| formula | symmetry | system | method | remark | result | expt. |
|---|---|---|---|---|---|---|
| SnAgTi | P6$_3$/mmc | - | r2SCAN | - | electric field gradient V$_{zz}$ at Sn 9.83 ×10²¹ V/m²; electric field gradient asymmetry η at the tin nucleus 0.14 | - |
| GaMn$_3$N | Pm$\bar{3}$m | - | BEEF-vdW | doubtful: the cells may be in different spin or electronic states, so their differences needn't come from the stated change | cell volume per atom 10.8 A^3/atom | volume 11.85 Å³/atom (diffraction) |
| ZrCu$_2$Te$_2$Se | C2/m | mobile electrons | r2SCAN+SOC | The undoped crystal's own electrons and holes change the coefficient by 10 μV/K or more up to 10¹⁸ per cm³ at 300 K, up to 10¹⁹ at 600 K and up to 10²⁰ at 900 K, and the second set's often at heavier doping and lower temperature too. Those values, of which some even have their sign reversed, hang on the gap, and on giving electrons and holes the same relaxation time. r2SCAN usually makes a gap too narrow. HSE06 gives these bands a gap of 0.60 eV | maximum power factor divided by relaxation time at room temperature 6.9 ×10¹⁰ W/(m K² s); maximum power factor divided by relaxation time at 600 K 16 ×10¹⁰ W/(m K² s); maximum power factor divided by relaxation time at 900 K 21 ×10¹⁰ W/(m K² s) | - |
| GaPt$_4$Ba$_2$Ge$_3$ | P$\bar{4}$m2 | - | r2SCAN | - | mean Ba Bader volume 23.6 Å^3; mean Pt Bader volume 24.2 Å^3; mean Ga Bader volume 14.8 Å^3; mean Ge Bader volume 16.8 Å^3 | - |
| TlPuTeO6 | C2/m | - | r2SCAN | - | m$_e$* along b 1.1 m₀; electron mass 21° off the ab-plane normal 14 m₀ | - |
| L10 PtV | - | +1% uniaxial strain along [001] | HSE06 | - | cell volume per atom 13.9 A^3/atom | unstrained PtV (P4/mmm): volume 14.08 Å³/atom (diffraction) |
| Np(PO4)F | C2/m | - | r2SCAN | - | magnetic moment 0.00 μB/atom | - |
| AuRhNb | I4mm | - | r2SCAN | - | cell volume per atom 16.4 A^3/atom | - |
| Ag5PO4 | P-1 | - | r2SCAN+rVV10 | - | cell volume per atom 14.1 A^3/atom | - |
| vaterite LuBO$_3$ | C2/c | - | HSE06 | - | calculated smallest direct gap 7.46 eV | - |
| U$_3$Fr$_2$Se$_8$ | C2/m | - | r2SCAN+rVV10 | - | E$_f$ -1.41 eV per atom | - |
| RhPt$_2$CuO$_6$ | Cmmm | - | r2SCAN+U | - | reflectivity at 450 nm 37 %; reflectivity at 550 nm 30 %; reflectivity at 633 nm 31 %; reflectivity at 650 nm 31 % | - |
| Co$_6$La$_{12}$Sb | Im$\bar{3}$ | - | r2SCAN | - | unsigned quadrupole coupling constant (QCC) of Co 43.8 MHz; maximum cobalt nuclear quadrupole resonance (NQR) frequency 9.38 MHz; electric field gradient V$_{zz}$ at Sb 0.10 ×10²¹ V/m²; electric field gradient asymmetry η at the antimony nucleus 0.35; unsigned quadrupole coupling constant (QCC) of Sb 1.30 MHz; maximum antimony nuclear quadrupole resonance (NQR) frequency 0.382 MHz | - |
| 1L-WSSe (Se side down) contacted by Ta (110) | - | - | r2SCAN+rVV10 | - | unrelaxed interfacial cleavage energy 1.449 J/m2; equilibrium interlayer distance d$_{eq}$ 2.431 Å; WF of the contact 4.976 eV; vacuum level change (sheet-covered minus bare surface) -0.086 eV | - |
| Sn$_3$BaTe$_4$ | Cmmm | holes | r2SCAN+SOC | The undoped crystal's own electrons and holes change the coefficient by 10 μV/K or more up to 10¹⁸ per cm³ at 600 K and up to 10¹⁹ at 900 K, and the second set's often at heavier doping and lower temperature too. Those values, of which some even have their sign reversed, hang on the gap, and on giving electrons and holes the same relaxation time. r2SCAN usually makes a gap too narrow. HSE06 gives these bands a gap of 0.41 eV | maximum power factor per unit relaxation time (PF/τ) for Seebeck magnitudes ≥ 100 μV/K at room temperature 18 ×10¹⁰ W/(m K² s) | - |
| InCuSr$_2$O$_3$Te | P4/nmm | - | r2SCAN | - | CBM effective mass 0.22 m₀ | - |
| half-Heusler BiCoZr | - | +1% uniaxial strain along [110] | PET-MAD-S 1.6 (machine-learned potential) | - | cell volume per atom 19.7 A^3/atom | - |
| BeN$_2$H$_6$Cl$_2$ | P2$_1$/c | - | r2SCAN+rVV10 | - | E$_f$ -0.90 eV per atom | BeN2H6Cl2 (phase not stated): formation enthalpy -843.9 kJ/mol (298.15 K) |
| Nd$_2$Te$_3$ | Pnma | - | r2SCAN+rVV10 | - | average phonon frequency 102 cm⁻¹; Debye temperature from the first moment of the phonon density of states 195 K; maximum phonon gap width Δω$_{max}$ 0 cm⁻¹; zero-point vibrational energy (ZPVE) 18.9 meV per atom; specific heat capacity at constant volume c$_V$ (T = 298 K) 0.182 J g⁻¹ K⁻¹ | - |
| Au$_3$RuLa$_4$ | Pm | - | r2SCAN | - | volume-normalised absorption cross-section of a small spherical particle in water over 400–700 nm 20 μm²/μm³; volume-normalised absorption cross-section of a small spherical particle in water over 700–1350 nm 5.8 μm²/μm³ | - |
| WNbRbO$_6$ | Imma | - | r2SCAN | - | electric field gradient V$_{zz}$ at Rb 0.135 ×10²¹ V/m²; electric field gradient asymmetry η at the rubidium nucleus 0.48; unsigned quadrupole coupling constant (QCC) of Rb 0.437 MHz; maximum rubidium nuclear quadrupole resonance (NQR) frequency 0.227 MHz; electric field gradient V$_{zz}$ at Nb -5.64 ×10²¹ V/m²; electric field gradient asymmetry η at the niobium nucleus 0.45 | - |
| GaNaGeSe$_2$S$_2$ | C2 | - | LDA | - | E$_f$ -0.66 eV per atom | - |
| GaAuTi$_2$ | P4/mmm | - | r2SCAN | - | unsigned quadrupole coupling constant (QCC) of Ga 36.2 MHz; maximum gallium nuclear quadrupole resonance (NQR) frequency 18.1 MHz | - |
| BaAl(BO3)F2 | P-62c | - | r2SCAN+U ΔSCF, scaled to measurement | - | est. first 4f-to-5d transition energy of Ce(III) in absorption 5.20 eV | - |